| Compound | Space group | System | experiment | Method | Remark | Result |
|---|---|---|---|---|---|---|
| Mg3Nb2O8 | Cmce, orthorhombic | - | - | DFT-HSE06 | - | theoretical bandgap 6.11 eV |
| Sc3Al8Ge(22-1) surface | C2/m, monoclinic | - | - | DFT-r2SCAN | - | work function Φ 4.28 eV |
| RbMnSb | P4/nmm, tetragonal | temperature: 300 K | - | r²SCAN+rVV10 | - | median speed of heat-carrying phonons along the highest-κ direction 1.3 km/s; median relaxation time τ of the heat carriers in the direction of maximum thermal conductivity 16 ps |
| zinc-blende GaN | F-43m | - | C11 285 GPa (4.7 K, picosecond acoustics); GaN (F-43m): Young's modulus 293 GPa (film, Berkovich nanoindentation), C12 149 GPa (film, 515 nm, 295 K, surface Brillouin scattering), C44 157.7 GPa (film, 515 nm, 295 K, surface Brillouin scattering); GaN (P63mc): shear modulus 123 GPa (isotropic average of measured elastic constants) | vdW-DF3-opt2 | - | Hill shear modulus 103.2 GPa; aggregate Young's modulus Y (VRH) 259.8 GPa; single-crystal elastic constant C11 260.3 GPa; single-crystal elastic constant C12 139.2 GPa; single-crystal elastic constant C44 147.4 GPa |
| GaC4N2H4I3 | P-1, triclinic | - | - | r²SCAN+rVV10 | - | average net Bader charge per Ga atom 1.19 e; average net Bader charge per C atom 0.56 e; average net Bader charge per N atom -1.32 e; average net Bader charge per H atom 0.12 e; average net Bader charge per I atom -0.42 e |
| PNO2Br6 | C2/m, monoclinic | - | - | HSE06+D3(BJ) | - | theoretical bandgap 1.16 eV |
| barium antimonate | P-31m, trigonal | - | - | DFT-PBEsol | - | heat of formation -2.02 eV per atom |
| BaEuAu2 | Pmn2_1, orthorhombic | - | - | DFT-r2SCAN | - | Ba-site Vzz -6.88 ×10²¹ V/m²; asymmetry parameter η of the Ba EFG tensor 0.72; abs(CQ) for Ba 39.3 MHz; highest ν_NQR(Ba) 21.2 MHz; Eu-site Vzz 7.43 ×10²¹ V/m²; asymmetry parameter η of the Eu EFG tensor 0.49 |
| BiHfTe | R-3m, rhombohedral | - | - | r²SCAN+rVV10 | - | occupied Te 5s band centre relative to EF -11.26 eV; 5p-projected electron count per Te site in the occupied bands 4.3; occupied Te 5p band centre relative to EF -2.87 eV |
| AgSbSiO5 | Pnna, orthorhombic | - | - | r²SCAN0 | - | high-frequency dielectric constant 2.98; frequency of the lowest-lying optic mode at the zone centre 24 cm⁻¹; highest Γ-point phonon frequency including LO–TO splitting 1099 cm⁻¹ |
| Tl2BeSiTe4 | I-42m, tetragonal | - | - | r²SCAN+rVV10 shifted to the HSE06 gap | - | theoretical energy difference ΔE (absorption onset minus band gap) 0.49 eV; photon energy at which the direct absorption coefficient reaches 10 μm⁻¹ 2.03 eV; absorption coefficient at 589 nm from direct transitions 12 per μm; photovoltaic efficiency limit of a 0.5 μm film from direct optical transitions 16.7 % |
| TiNiGe | P-6m2, hexagonal | - | - | DFT-PBEsol | - | single-crystal elastic constant C13 104.1 GPa; single-crystal elastic constant C33 217.1 GPa; single-crystal elastic constant C44 82.98 GPa; polycrystalline Poisson's ratio ν (Hill average) 0.286; speed of sound (longitudinal, polycrystalline) 6.194 km/s; vt (polycrystal) 3.392 km/s |
| PbAt2 | P6_3mc, hexagonal | +2.4% strain along the [11-20] axis, no transverse cell relaxation | - | r²SCAN+rVV10 | - | average nearest-neighbor distance 3.319 Å; distance from lead to the closest atom in its first coordination shell 3.319 Å; distance from lead to the furthest atom in its first coordination sphere 3.327 Å |
| CaPdP2O7 | Imma | - | - | DFT-r2SCAN | - | average frequency weighted by the Ca partial VDOS 190 cm⁻¹; average frequency weighted by the Pd partial VDOS 196 cm⁻¹; average frequency weighted by the P partial VDOS 629 cm⁻¹; average frequency weighted by the O partial VDOS 528 cm⁻¹ |
| Ba2LaMoO6 | P2_1/c, monoclinic | - | - | r²SCAN+U | - | 5p-projected electron count per Ba site in the occupied bands 5.9; barium 5p band centre (filled states only, valence band top at zero) -12.45 eV; 5d-projected electron count per La site in the occupied bands 1.3; lanthanum 5d band centre (filled states only, valence band top at zero) -3.70 eV; 4f-projected electron count per La site in the occupied bands 0.3; lanthanum 4f band centre (filled states only, valence band top at zero) -2.77 eV |
| P21/c Ca3WO6(010) on I-42d CuInS2(110) | - | - | - | r²SCAN+rVV10 with HSE06 band edges | - | hole barrier from Ca3WO6 into CuInS2 -2.49 eV; electron barrier from CuInS2 into Ca3WO6 0.937 eV |
| LaTi3NbN5 | Pmmn | (103) surface | - | DFT-PBEsol | - | surface energy per unit area 1.35 J/m2 |
| Ca2SeTe | R3m | - | - | HSE06+BSE | - | lowest direct exciton binding energy 0.592 eV; RI at 589 nm (incl. excitons) 2.422 |
| spinel cadmium aluminum selenide | - | - | density 5.13 g/cm³ (spinel, high-pressure phase, made at 4.5 GPa and 400 C, X-ray density) | DFT-r2SCAN | - | energy above the ground-state hull 58 meV/atom; cohesive energy per atom 3.54 eV per atom; density 4.99 g/cm3 |
| InGaTa2O8 | Cm, monoclinic | - | - | HSE06+BSE | - | lowest direct exciton binding energy 1.292 eV; excitation energy of the lowest-lying bright excitonic state 5.104 eV; RI at 589 nm (incl. excitons) 2.027 |
| HfNbMoAl | F-43m, cubic | - | - | DFT-r2SCAN | - | shortest Hf–Al bond length 2.84 Å; shortest Hf–Mo bond length 2.84 Å; shortest Nb–Mo bond length 2.84 Å |
| NaO3 | P21 | +0.5% uniaxial strain along [001] | - | DFT-HSE06 | doubtful: it relaxed to a cell whose proportions differ from the given one's by over 8% | near-Fermi-level density of states (DOS, window half-width ≈ 0.2 eV) 0.510 states/eV per atom; total energy per atom referenced to zero strain 0.048 meV/atom; uniaxial tensile stress (negative in compression) 0.151 GPa |
| CaNi5P3 | Cmcm, orthorhombic | - | - | DFT-r2SCAN | - | bulk resistivity times mean free path along the axis where the product is largest 27.8 ×10⁻¹⁶ Ω m² |
| MgZn5 | P-62m, hexagonal | - | - | PET-OMat-S (machine-learned potential) | - | volume per atom 16.0 Å³ per atom |
| Sc3Tc | P6_3/mmc, hexagonal | - | - | DFT-r2SCAN | - | heat of formation -0.04 eV per atom |
| BaTa2F12 | P1, triclinic | - | - | DFT-r2SCAN | - | mean Bader atomic volume of barium 24.1 Å3; mean Bader atomic volume of tantalum 8.7 Å3; mean Bader atomic volume of fluorine 15.4 Å3 |
| amorphous (TiO2)0.718(Ta2O5)0.282 | - | - | - | r²SCAN+rVV10 | a learned potential made the glass; this method failed its lab check; its conductivities tend to be low | Allen–Feldman thermal conductivity κAF at 300 K 0.869 W m⁻¹ K⁻¹; thermal diffusivity D at T = 300 K 0.357 mm²/s |
| Ba2Cu2Ga | R-3m, rhombohedral | - | - | r²SCAN+rVV10 | - | reflectance at 450 nm 45 %; reflectance at 550 nm 47 %; reflectance at 633 nm 52 %; reflectance at 650 nm 53 % |
| La2Pd4AuSb3 | P-4m2 | - | - | DFT-r2SCAN | - | density 9.40 g/cm3 |
| BaZn(CO3)2 | R-3 | - | - | r²SCAN+rVV10 | - | bulk modulus B0 83 GPa |
| NaPtGa2 | Cmcm, orthorhombic | - | - | r²SCAN+rVV10 | - | density 8.39 g/cm3; energy relative to the most stable decomposition products 14 meV/atom; cohesive energy per atom 3.82 eV per atom; DOS at the Fermi level 0.45 per eV per atom |
| CuPtSbO6 | P-31c, trigonal | - | - | DFT-r2SCAN | - | density of states at the Fermi energy including spin-orbit interaction 0.36 per eV per atom |